{"formula": "R-3 CrBr3(0001) on P63/mmc MoS2(0001)", "xc": "r²SCAN+rVV10", "work of separation per unit area [J m-2]": 0.258, "shortest interatomic distance across the interface [Å]": 3.56, "interface dipole potential step ΔV [eV]": -0.0444}
{"formula": "CdMgSi₂P₄(001) slab", "sg": "I4̄", "case": "a half layer of P termination above CdSi, from the bulk band edges", "xc": "r2SCAN meta-GGA", "surface EA [eV]": 4.3}
{"formula": "bilayer Li₂TeO₃", "xc": "r²SCAN+rVV10", "separation energy per unit area [J m-2]": 0.281, "interlayer shear force constant per unit area [GPa/nm]": 40.9, "interlayer gap between outermost atomic planes [Å]": 2.32}
{"formula": "MgPdIn4", "sg": "Cmcm", "xc": "r2SCAN meta-GGA", "average Mg Bader charge [e]": 1.49, "average Pd Bader charge [e]": -1.35, "average In Bader charge [e]": -0.04}
{"formula": "Be2SiO4", "sg": "R-3", "case": "at 600 K", "xc": "r2SCAN meta-GGA", "ω at 50% κ_ph accumulation [cm^-1]": 126, "ω at 90% κ_ph accumulation [cm^-1]": 295}
{"formula": "magnesium telluride", "sg": "F4̄3m", "xc": "GW (G0W0 from PBE)", "theoretical band gap [eV]": 3.7, "expt.": "band gap = 3.5 eV (quoted in the Experimental column of Table 1)"}
{"formula": "Rh2TeO6", "sg": "P42/mnm", "xc": "r2SCAN meta-GGA", "mean atomic volume [Å³/atom]": 11}
{"formula": "molybdenum mononitride", "sg": "P6₃/mmc", "case": "tellurium dissolved at low concentration", "xc": "r2SCAN meta-GGA", "remark": "it replaces Mo", "E_sol at the solubility limit [eV]": 6.42, "solute relaxation volume [Å³ per solute atom]": 9.6}
{"formula": "Mo₂Ni₃N₄", "sg": "R3̄m", "xc": "r2SCAN meta-GGA", "site magnetic moment (max.) [Bohr magnetons]": 1.47, "net magnetization [T]": 0.00, "unsigned degree of spin polarisation at E_F [%]": 0.00, "ferromagnetic stabilization energy relative to the lowest competing magnetic order [meV per magnetic atom]": -42}
{"formula": "Fe₃Nb", "sg": "Fm3̄m", "xc": "r2SCAN meta-GGA", "net magnetization [T]": 1.32, "spin polarization of the density of states at the Fermi level [%]": 28}
{"formula": "Ru₂Zn₃La₄Sr₆O₂₀", "sg": "P1", "xc": "r2SCAN meta-GGA", "E above hull [meV per atom]": 10, "cohesion energy [eV atom⁻¹]": 5.54, "calculated density [g/cm^3]": 6.14}
{"formula": "AsInS₂", "sg": "R3m", "xc": "HLE17", "theoretical E_g (direct) [eV]": 1.666}
{"formula": "Zn₂CdMg₂Se₅", "sg": "Imm2", "xc": "r²SCAN+rVV10", "Mg-projected mean phonon frequency [cm^-1]": 255, "Cd-projected mean phonon frequency [cm^-1]": 102, "Zn-projected mean phonon frequency [cm^-1]": 143, "Se-projected mean phonon frequency [cm^-1]": 148}
{"formula": "RuULiO₆", "sg": "P3̄1c", "case": "ruthenium-99 Mössbauer spectra", "xc": "r2SCAN meta-GGA", "Ru IS vs. Ru metal [mm/s]": 0.06, "Ru Mössbauer quadrupole coupling constant e²qQ [mm/s]": -0.07, "Ru-site V_zz [×10²¹ V/m²]": -0.87, "ruthenium electric field gradient (EFG) asymmetry parameter": 0.00}
{"formula": "CuPt₃Y₂Ge₄", "sg": "P4̄m2", "xc": "r2SCAN meta-GGA", "N(E_F) [per eV per atom]": 0.42}
{"formula": "SrCaO2", "sg": "I41/amd", "xc": "r2SCAN meta-GGA", "ε_∞ (isotropic average)": 3.525, "direction-averaged n(0)": 1.878, "birefringence (n_e − n_o)": 0.001}